First-principles data

Li1 N1 O1 Zr1 in No. 187 by MACE-MPA-0 (machine-learned potential) → volume per atom 12.5 Å^3/atom
CsNiO₂ (cesium nickel oxide) in No. 12 by r²SCAN+U → volume per atom 21.9 Å^3/atom
BiSeI in Pnma by RPBE (remark: it relaxed far from the starting structure) → volume per atom 53.6 Å^3/atom [observed: volume 32.34 Å³/atom (293 K, diffraction)]
intermetallic Ni₂CoGa in No. 12 by r²SCAN → volume per atom 11.2 Å^3/atom
TiV2Al3 in Cmmm by r²SCAN → volume per atom 15.2 Å^3/atom
SrCdSi (strontium cadmium silicide) in No. 119 by HSE06 → volume per atom 26.9 Å^3/atom
intermetallic YTaRu₂ in No. 225 by r²SCAN → volume per atom 17.2 Å^3/atom
AgLaCu in P4/nmm by PBEsol → volume per atom 21.5 Å^3/atom
Ba1 Cr1 Cs1 Mn1 N4 in No. 57 by r²SCAN → volume per atom 17.4 Å^3/atom
intermetallic Mg₄Pt₂PdAg in No. 166 by EAM (force field) → volume per atom 18.1 Å^3/atom
NaBaBiWO6 in P21/m by r²SCAN → volume per atom 15.7 Å^3/atom
tetragonal scheelite bismuth vanadate, +2% uniaxial strain along [001] by PBEsol → volume per atom 12.7 Å^3/atom [observed: unstrained BiVO4 (Pbcn): volume 13.46 Å³/atom (diffraction)]
intermetallic Sc₅Cu₄Al in No. 123, +3% uniaxial strain along [100] by PBEsol → volume per atom 17.2 Å^3/atom
Cu3Au-type Pt₃Sn by r²SCAN → volume per atom 16.3 Å^3/atom [observed: volume 16.00 Å³/atom (diffraction)]
Ba1 La2 N2 O2 Sr1 in No. 160, 1 + 1 superlattice by MACE-MPA-0+D3(BJ) (machine-learned potential) → volume per atom 18.7 Å^3/atom
BaHfAs2 in P63/mmc by HSE06 → volume per atom 26.3 Å^3/atom